Within r²SCAN's bands fitted to HSE06's (with spin-orbit coupling), Ag2InGaSe4 (I-4, No. 82) (temperature: 900, bands: hse06, doping: 19) is found to have an Eg used (HSE06+SOC, < 0 for band overlap) of 1.12 eV. The (151) surface plane of Mn5Fe (Cmmm, No. 65) was studied in r2SCAN, where its surface formation energy equals 2.00 J/m^2. Re2P5 (P-1, No. 2) was studied in HSE06, where its theoretical min. direct gap equals 1.16 eV, its theoretical band-gap energy (incl. SOC) equals 1.10 eV and its theoretical lowest direct energy gap with spin–orbit effects equals 1.10 eV. Within r²SCAN+rVV10, PbZr4S8 (R-3m, No. 166) is found to have a G-modulus of 30 GPa and a Young's modulus of 73 GPa. Within r²SCAN+rVV10, HgS2O6F2 (P-3, No. 147) is found to have a density of states effective mass for electrons of 1.0 m_e, an effective DOS Nc (T = 300 K) of 2.6e+19 per cm³, a CB1–CB2 separation of 3.81 eV, a valence-band hole effective mass of 3.0 m_e, a DOS effective mass m*_DOS (holes) of 12 m_e and a valence band effective density of states Nv at 300 K of 1.1e+21 per cm³. LuScO3 (P6_3/mmc, No. 194) was studied in r2SCAN, where its me* (∥ ab) equals 0.59 m_e. Within r2SCAN, C15H26Br2N2Zn (P1, No. 1) is found to have a r2SCAN band gap before spin-orbit correction of 5.13 eV. CdAsP (I212121) was studied in full matrix elements in PBEsol, on HSE06's bands, where its μp (full-matrix-element calculation) equals 110 cm² V⁻¹ s⁻¹. LiHoO2 (P21/c) was studied in r2SCAN (remark: 4f levels left out), where its theoretical min. direct gap equals 4.74 eV. Ag2Al2SeS3 (C2) was studied in r²SCAN+rVV10, where its G-modulus equals 17 GPa and its Young's modulus equals 48 GPa. Within r²SCAN shifted to the HSE06 gap, SrNbVO6 (P3) is found to have a long-wavelength index of refraction of 2.10, a high-frequency dielectric constant ε∞ of 4.40, a real part of the complex refractive index at 589 nm of 2.17, a static electronic birefringence of 0.271, a 589 nm birefringence of 0.312 and an Abbe number of 21. Within r²SCAN+rVV10, C28H26N4O6 (P-1, No. 2) is found to have an average Bader volume of C of 11.1 Å^3, an average Bader volume of H of 5.1 Å^3, an average Bader volume of O of 16.8 Å^3 and an average Bader volume of N of 13.1 Å^3. Hf2TiNi3 (Pmmn) was studied in r2SCAN, where its dNN(Ti–Ni) equals 2.44 Å and its dNN(Hf–Ni) equals 2.64 Å. Within r2SCAN, Ba5Sb2O2 (P4/mmm) is found to have a volumetric mass density of 5.26 g/cm^3, an energy relative to the most stable decomposition products of 34 meV/atom and a cohesive energy (E_coh) of 4.29 eV atom⁻¹. Within PBEsol, the (100) surface plane of ScFeSi (P4/nmm, No. 129) (film thickness 5.8 Å) is found to have a work function Φ of 4.12 eV. Within r2SCAN, a random solid solution of TiHfCu (I4/mmm, No. 139) is found to have a formation energy per atom of -0.11 eV atom⁻¹. Within OFR2, Sb2As2Te3 (Pm, No. 6) (P = 3 GPa) is found to have a mean density of states in a window of roughly ±0.4 eV centred on EF of 0.190 states/eV per atom. Pd2Au6Ga (P-1) was studied in r2SCAN, where its Pd 4d partial density of states at the Fermi level per eV per Pd atom equals 0.33, its Au 5d partial density of states at the Fermi level per eV per Au atom equals 0.11, its Ga 4s partial density of states at the Fermi level per eV per Ga atom equals 0.16 and its Ga 4p partial density of states at the Fermi level per eV per Ga atom equals 0.43. Within r²SCAN with HSE06 band edges, H in an interstitial position in enstatite (MgSiO3) (growth conditions giving the lowest defect formation energy) is found to have a midgap formation energy of 1.40 eV. w-BN (P63mc) (at 600 K) was studied in r2SCAN, where its phonon thermal conductivity along the a axis equals 320 W/(m·K), its κ_lat (b axis) equals 320 W/(m·K) and its κ_lat (c axis) equals 310 W/(m·K). Within r2SCAN, LiHf2N3 (Cmcm, No. 63) is found to have a m*h,∥c of 0.21 m_e, a b-axis hole mass mh,b of 0.34 m_e and a hole effective mass along the a axis of 23 m_e. LaCoPdP2 (P4/nmm, No. 129) was studied in r2SCAN, where its cell volume per atom equals 16.3 Å³ per atom. Within r2SCAN, SrCa4S5 (C2/m, No. 12) is found to have an elastic modulus c11 of 106 GPa, an elastic modulus c12 of 39.5 GPa, an elastic modulus c13 of 32.2 GPa, an elastic modulus c22 of 111 GPa, an elastic modulus c23 of 26.8 GPa and an elastic modulus c33 of 118 GPa. Within r2SCAN, Ti4Rh3Pt2 (C2/m, No. 12) is found to have a wavelength of the reflectance dip of 570 nm and a reflectivity at the dip of 54 %. Within r2SCAN, Rb2AgNiF6 (Fm-3m) is found to have a volumetric mass density of 5.040 g/cm^3, an avg. NN distance rNN of 2.180 Å, an a-axis length of 8.411 Å and an average of the 6 shortest interatomic distances from the Ni site of 1.940 Å. Within HSE06 + SOC, conduction electrons in LuCuSn (P6_3mc, No. 186) is found to have a thermopower at 300 K for a doping level of 1e+18 cm⁻³ of -9 μV/K, a thermopower at 300 K for a doping level of 1e+19 cm⁻³ of -9 μV/K, a thermopower at 300 K for a doping level of 1e+20 cm⁻³ of -9 μV/K and a thermopower at 300 K for a doping level of 1e+21 cm⁻³ of -8 μV/K. CuFeBr3Cl (P1, No. 1) was studied in r²SCAN+U+rVV10, where its Curie–Weiss temperature equals -30 K. ZnRuSbO6 (P4_2nm, No. 102) was studied in r2SCAN, where its density of states effective mass for electrons equals 2.8 m_e, its effective DOS Nc (T = 300 K) equals 1.2e+20 per cm³, its E(next same-spin CB) − E(lowest CB) equals 0.08 eV, its valence-band hole effective mass equals 6.9 m_e, its DOS effective mass m*_DOS (holes) equals 11 m_e and its valence band effective density of states Nv at 300 K equals 8.6e+20 per cm³. As measured, Sr3Cr2O8 (monoclinic, orbitally ordered, C2/c) has a saturation moment per atom of 0.1515 μB (single crystal, in a saturating field, 1.5 K, pulsed high-field magnetisation). Sr3Cr2O8 (P-1) was studied in r²SCAN+U, where its net magnetization equals 0.15 μB per atom. As measured, MoTe2 (P63/mmc) has a smallest direct gap of 1.06 eV (roughly, as the A exciton's energy, at an unstated temperature, by spectroscopic ellipsometry, on exfoliated multilayer flakes). hexagonal MoTe2 ((0001) in-plane biaxial strain of -2%) was studied in DD-PBE0, where its theoretical minimum direct band gap equals 1.420 eV. AgTlSnCl3F3 (P1, No. 1) was studied in HSE06, where its theoretical bandgap equals 4.19 eV. Within r²SCAN+rVV10, Cs4RbCuO2Se (P4/mmm, No. 123) is found to have a formation energy per atom of -1.22 eV atom⁻¹.